Simulation summary

[hybrid DFT (HSE06)] PdPt2F9 [C2], (11-2) face, top layer PtF2, then F, from the bulk band edges: surface ionization energy = 8.78 eV
[r2SCAN+rVV10] C10H12Br4N2Pb [C2/m]: distance to the next valence band = 0.00 eV
[r2SCAN+rVV10] cubic AlAs(110) covered by trigonal BeF2(10-11): work of separation = 0.644 J/m², shortest distance across = 1.81 Å, interface dipole = 0.740 eV
[DFT (r2SCAN)] Sc6Rh2In [Immm]: volume = 21.3 Å³/atom
[hybrid DFT (HSE06)] Ga2Al2PSb3 [Cm], (010) face, film thickness 10.5 Å: theoretical band gap = 1.12 eV
[DFT (r2SCAN)] VPd2Cu [I4/mmm]: bulk modulus = 173 GPa
[r2SCAN+rVV10] RbGeTe3 [P-1]: quadrupole coupling size (Ge) = 25.9 MHz, highest NQR line (Ge) = 4.16 MHz
[DD-RSH-CAM] Lu2SiO5 [P21/c], Cl on O's site, site 4e at 0.29 0.06 0.3: transition level above valence band (+1/-1) = 6.28 eV, transition level below conduction band (+1/-1) = 1.72 eV
[DFT (r2SCAN)] RhGeS [P21]: mean electron effective mass = 1.70 m_e
[DFT (r2SCAN)] YZrZn10 [Pmmm]: nearest neighbours (Zn–Zn) = 2.50 Å, nearest neighbours (Zr–Zn) = 2.92 Å, nearest neighbours (Y–Zn) = 3.04 Å
[r2SCAN with spin–orbit coupling] ScHfFe2 [P4/mmm]: orbital moments (spins along c, Fe) = 0.051 μB
[DFT (r2SCAN)] calcite-type aluminum orthoborate: electronic permittivity = 3.04, ionic permittivity = 5.13, refractive index = 1.74, birefringence = 0.073, reflectance below the gap = 0.073, electronic polarisability = 3.82 Å³ per formula unit
[DFT (r2SCAN)] cadmium sulfide (CdS) [P42/mnm]: volume = 26.7 Å³/atom; vs observed: CdS (F-43m): volume = 24.81 Å³/atom (diffraction)
[r2SCAN+rVV10 with HSE06 band edges] I4/mcm CuAl2(101) on Fm-3m MgO(100) (remark: this method failed a lab check: a barrier's change between two metals on one substrate): electron barrier = 2.65 eV, hole barrier = 4.05 eV
[r2SCAN+rVV10] C6H4Ag2N4 [P21/c]: bulk over shear modulus = 2.23, longitudinal sound speed = 4.65 km/s, transverse sound speed = 2.46 km/s, mean sound speed = 2.75 km/s, Debye temperature = 370 K, minimum lattice thermal conductivity = 1.1 W/(m K)
[r2SCAN with HSE06 band edges] MnAlSi [I4mm], vacant silicon site (remark: further charges may be stable): zero phonon line (hole capture at charge -4) = 1.29 eV, relaxation energy (hole capture at charge -4) = 0.15 eV, mean phonon energy (hole capture at charge -4) = 43 meV, lower bound on the Huang Rhys factor (hole capture at charge -4) = 3.5, classical barrier to nonradiative capture (hole capture at charge -4) = 2.14 eV, emission peak if radiative (hole capture at charge -4) = 1.14 eV